Calculated properties

YGe₃N₅ [P2₁, no. 4] | r²SCAN | net moment 0.00 μB per atom
β-Ga₁.₇₅Al₀.₂₅O₃–β-Al₀.₅In₀.₂₅Ga₁.₂₅O₃ heterointerface, coherently strained to (010)-oriented β-Al₀.₅In₀.₂₅Ga₁.₂₅O₃ | a dielectric-dependent hybrid with spin–orbit coupling | electron barrier from the first layer into the second 0.009 eV | computed first layer's gap 5.190 eV | computed second layer's gap 5.135 eV
Y₂Co₄AlGe₃ [P4̄m2, no. 115] | r²SCAN | net moment 0.00 μB per atom
RbGa₃(SeO₃)₂F₆ [P6₃mc, no. 186] | r²SCAN | mean Bader charge (Rb) 0.93 e | mean Bader charge (Ga) 2.16 e | mean Bader charge (Se) 2.16 e | mean Bader charge (O) -1.17 e | mean Bader charge (F) -0.78 e
V₂MoAu [P4/nmm, no. 129] | r²SCAN | Neel temperature 143 K | mean field temperature 187 K | magnon bandwidth 231 meV
C₆H₆S₄ [P2₁, no. 4] | r2SCAN+D3(BJ) | mean electron mass 2.13 electron masses
hcp zinc metal [P6₃/mmc, no. 194] | BEEF-vdW | elastic constant C11 158 GPa | elastic constant C12 38.0 GPa [experimental value: C11 = 163.68 GPa (hcp, single crystal, 295 K, adiabatic), C12 = 36.4 GPa (single crystal, 300 K)]
In₂GaF₅ [C2/c, no. 15], gallium interstitial (Gaᵢ) | r2SCAN+rVV10 with HSE06 band edges | zero phonon line (hole capture at charge 0) 1.96 eV | relaxation energy (hole capture at charge 0) 0.71 eV | mean phonon energy (hole capture at charge 0) 18 meV | classical barrier to nonradiative capture (hole capture at charge 0) 0.55 eV | emission peak if radiative (hole capture at charge 0) 1.25 eV | emission width at 300 K (hole capture at charge 0) 0.46 eV
Ca₁₀(AsO₄)₆Se [P3̄, no. 147] | r²SCAN | energy of formation -2.51 eV per atom
Mg₃Sc₂Os [P4/mmm, no. 123] | AM05 | computed band gap 0.00 eV
HgAs₂ [P3̄m1, no. 164] | r2SCAN+D4 | net moment 0.00 μB per atom
Pb₃SnSeTe₃ [Pmm2, no. 25], neutral tellurium interstitial (Teᵢ), calculated in a cell of 32 atoms | HISS | computed widest gap near the Fermi level 0.547 eV | computed gap between filled and empty levels 0.547 eV
SnPbGe₄Si₁₀ [Amm2, no. 38], biaxially strained by +0.75% in the (010) plane | GW (G0W0 from r2SCAN) | computed smallest direct gap 0.971 eV
Fm-3m PtIn2(110) on F-43m AlP(110) | r2SCAN+rVV10 (remark: this method failed a lab check: work of separation) | work of separation 1.21 J/m²
silver chromium thiophosphate (AgCrP₂S₆) [P2/c, no. 13] | r2SCAN+rVV10 | net moment 0.00 μB per atom
ferroelectric LiTaO3 [R3c], W on Li's site | HSE06 | transition level above valence band (+5/+4) 3.01 eV | transition level below conduction band (+5/+4) 2.40 eV | transition level above valence band (+4/+3) 3.34 eV | transition level below conduction band (+4/+3) 2.06 eV | transition level above valence band (+3/+2) 3.71 eV | transition level below conduction band (+3/+2) 1.69 eV
MgZnSeS [P3m1, no. 156] | r²SCAN (remark: signs depend on the cell's orientation) | electrons' part of the Pockels coefficient (r22) 1.16 pm/V | electrons' part of the Pockels coefficient (r33) 0.86 pm/V | electrons' part of the Pockels coefficient (r13) -0.43 pm/V | electrons' part of the Pockels coefficient (r51) -0.45 pm/V
KTlI₂ [R3m, no. 160], +4.5% uniaxial deformation along [112̄0], cell otherwise fixed | HSE06 | computed band gap 3.60 eV
Er₅Sb₃ [P6₃/mcm, no. 193] | r2SCAN+rVV10 | electrons per atom (filled shells, Er 5d) 2.2 | band centre from the Fermi level (filled shells, Er 5d) -2.14 eV | electrons per atom (filled shells, Sb 5s) 1.4 | band centre from the Fermi level (filled shells, Sb 5s) -10.14 eV | electrons per atom (filled shells, Sb 5p) 3.7 | band centre from the Fermi level (filled shells, Sb 5p) -3.41 eV
Fm3̄m platinum(100) grown on P4/nmm strontium hydride chloride (001) | r2SCAN+rVV10 | shortest distance across 2.44 Å | interface dipole 1.26 eV
Ca₂ZnGa [P4/mmm, no. 123] | r²SCAN | interband ε2 (0.5 eV) 155 | interband ε2 (0.75 eV) 37 | interband ε2 (1 eV) 14 | interband ε2 (1.25 eV) 9.8 | interband ε2 (1.5 eV) 11 | interband ε2 (2 eV) 11
K₂Po(OH)₆ [R3̄, no. 148] | r2SCAN shifted to the HSE06 gap | onset of direct absorption at 1 per μm 4.50 eV | computed onset above band gap 0.15 eV | onset of direct absorption at 10 per μm 4.83 eV | direct absorption at 589 nm 0.00 per μm | efficiency of an ideal solar cell 0.5 μm thick by direct absorption 0.0 %
Y₃Rh₂AuIn₃ [P6̄2m, no. 189] | r²SCAN | density of states within about 0.4 eV of the Fermi level 0.589 states/eV per atom
Cs₂TeI₄Cl₂ [I4/mmm, no. 139] | r2SCAN+rVV10 | electron density of states mass 1.1 m_e | effective density of conduction states at 300 K 2.8e+19 per cm³ | distance to the next conduction band 1.09 eV | hole mass 1.0 m_e | hole density of states mass 2.7 m_e | effective density of valence states at 300 K 1.1e+20 per cm³